First-principles data

- Cd2SSe(010) (Pmmn), slab thickness = 11.0 Å: r²SCAN surface formation energy 0.35 J/m2
- Cu3PS4 (I-42m): r²SCAN energy offset between the first and second valence bands 0.00 eV
- Ce2PaO6 (Immm): r²SCAN width of the photon-energy range with hyperbolic dispersion 0.14 eV, absorptive part ε_2 of the interband dielectric function averaged from 800 to 2500 nm 0.67
- MgPo (F-43m): r²SCAN+rVV10 total magnetic moment per atom 0.00 Bohr magnetons per atom
- columbite-type MgNb2O6: HSEsol ΔH_f -2.90 eV/atom [experiment: formation enthalpy = -2576 kJ/mol, or -2.966 eV/atom (powder, DSC heat of reaction of MgO with Nb2O5)]
- Nb3WTe2S6 (Imm2): r²SCAN, from the optical spectrum free-carrier plasma energy 2.27 eV
- Ca4IrZn (C2/c): r²SCAN Fermi-level DOS projected onto Ca 3d orbitals (per eV per Ca atom) 0.41, Fermi-level DOS projected onto Ir 5d orbitals (per eV per Ir atom) 0.18, Fermi-level DOS projected onto Zn 3d orbitals (per eV per Zn atom) 0.004
- MgPd2As (Pnma): r²SCAN C44 53.4 GPa, C55 22.1 GPa, C66 41.3 GPa
- ZrInBi2 (P4/mmm): r²SCAN+rVV10 Zr 4d PDOS per atom integrated over occupied states 3.2, Zr 4d-band center vs. E_F (occupied states) -1.90 eV, In 5s PDOS per atom integrated over occupied states 1.4, In 5s-band center vs. E_F (occupied states) -5.04 eV, In 5p PDOS per atom integrated over occupied states 1.7, Bi 6s PDOS per atom integrated over occupied states 1.7
- MgCd3O4 (Cmmm), electrons: r²SCAN + SOC (remark: The undoped crystal's own electrons and holes change the coefficient by 10 μV/K or more up to 10¹⁸ per cm³ at 600 K and up to 10¹⁹ at 900 K, and the second set's often at heavier doping and lower temperature too. Those values hang on the gap, and on giving electrons and holes the same relaxation time. r2SCAN usually makes a gap too narrow. HSE06 gives these bands a gap of 1.33 eV) thermopower S with 1e+18 carriers/cm³ at 600 K -329 μV K⁻¹, thermopower S with 1e+19 carriers/cm³ at 600 K -188 μV K⁻¹, thermopower S with 1e+20 carriers/cm³ at 600 K -59 μV K⁻¹
- Pb4ZnS4Se (R3m): r²SCAN atomic volume 31.8 A^3/atom
- BaMgAu2Sn (I-4m2): r²SCAN EFG V_zz (Ba) 5.93 ×10²¹ V/m², η of the EFG at Ba 0.00, magnitude of the Ba quadrupole coupling constant 33.8 MHz, max. NQR freq. (Ba) 16.9 MHz, EFG V_zz (Mg) 1.00 ×10²¹ V/m², η of the EFG at Mg 0.00
- CuCr2PaO8 (I-4m2): r²SCAN+U shifted to the HSE06 gap refractive index in the long-wavelength limit 2.67, high-frequency dielectric constant 7.13, n(589 nm) 3.46, birefringence Δn at long wavelengths 0.053, Δn(589 nm) 0.492, E_onset (direct absorption, α = 1/μm) 1.64 eV
- Ta5GaB2 (Fmmm), neutral gallium-site vacancy (VGa), 32-atom cell, μ_i = μ_i(pure element): HSE06 (remark: doubtful: it includes the strain energy of another functional's geometry) formation enthalpy 4.45 eV
- SmPS (Pnma): r²SCAN (remark: without LO-TO splitting) highest Γ-point phonon frequency 430 cm⁻¹
- Ca3Sn2O7 (Cmc21), calculated at 300 K: r²SCAN median MFP of heat-carrying phonons 42 nm, median group velocity of heat-carrying phonons 3.3 km s⁻¹, median lifetime of the phonons responsible for heat conduction 11 ps
- 1T-ZrS2 (P-3m1), Ni on Zr's site: r²SCAN+rVV10 with HSE06 band edges (remark: further charges may be stable) 0–0 transition energy for electron capture starting from charge state 0 0.89 eV, reorganisation energy λ for electron capture by a centre of charge 0 0.52 eV, ⟨ħω⟩ (e⁻ capture, initial q = 0) 29 meV, lower limit of the Huang-Rhys parameter for electron capture at q = 0 17.5, classical activation energy for non-radiative electron capture by a centre of charge 0 0.07 eV
- Sb3TeSe2 (P-3m1): r²SCAN+rVV10 calculated density 6.11 g cm⁻³, energy above the convex hull of competing phases 12 meV/atom, cohesive energy (E_coh) 2.90 eV/atom, density of states at the Fermi level 0.019 per eV per atom
- Cu3ZnF8 (P1): r²SCAN C44 11.1 GPa, C55 15.1 GPa, C66 28.3 GPa, C14 10.4 GPa, C15 1.3 GPa, C16 -12.1 GPa
- Sn7GeO16 (Immm), Cl on O's site, site 8l at 0 0.19 0.38: HSE06 (+1/0) thermodynamic transition level above the valence band edge 2.81 eV, (+1/0) thermodynamic transition level below the conduction band edge 0.02 eV
- Mg14SnSb (P-6m2): r²SCAN ε_2 at 0.5 eV excluding the intraband (Drude) term 105, ε_2 at 0.75 eV excluding the intraband (Drude) term 103, ε_2 at 1 eV excluding the intraband (Drude) term 85, ε_2 at 1.25 eV excluding the intraband (Drude) term 56, ε_2 at 1.5 eV excluding the intraband (Drude) term 46, ε_2 at 2 eV excluding the intraband (Drude) term 21
- TeSe5 (C2), selenium-site vacancy (VSe), Wyck. 4c, x/a = 0.11, y/b = 0.61, z/c = 0.34: r²SCAN+rVV10 with HSE06 band edges (remark: further charges may be stable) full width at half maximum of the emission band at room temperature for hole capture at charge -2 0.28 eV
- TiV2Ir (Ama2): r²SCAN average net Bader charge per Ti atom 1.19 e, average net Bader charge per V atom 0.69 e, average net Bader charge per Ir atom -2.57 e
- mullite-type YMn2O5(100), top layer O, then O and Y, from the bulk band edges: HSE06 surface ionization potential 6.48 eV
- TaTiWMo (F-43m): PBEsol ΔH_f -0.07 eV/atom
- Gd8Ga7AlO24(20-3) (P-1): r²SCAN surface ionization potential 6.46 eV
- Mg2CuZn2 (Pmmn): r²SCAN minimum Cu–Zn interatomic distance 2.50 Å, minimum Mg–Cu interatomic distance 2.67 Å, minimum Mg–Zn interatomic distance 2.75 Å
- TlCrGeTe3 (P21/m): HSE06 theoretical smallest direct gap 0.56 eV
- Sr3Pd3Cu (C2/m): r²SCAN ρ × λ (worst axis) 42.8 ×10⁻¹⁶ Ω m²
- LaGdO3 (Pnma), site: Gd: r²SCAN+U ΔSCF, scaled to measurement est. first 4f-to-5d transition energy of Ce(III) in absorption 2.57 eV
- AgBr4Cl (P-1): r²SCAN+rVV10 shifted to the HSE06 gap refractive index in the long-wavelength limit 2.33, high-frequency dielectric constant 5.41, n(589 nm) 2.60, birefringence Δn at long wavelengths 0.843, Δn(589 nm) 1.173, E_onset (direct absorption, α = 1/μm) 2.40 eV
- Ba3FeTa2O9 (P-3m1): r²SCAN shear modulus G 66 GPa, modulus of elasticity in tension 172 GPa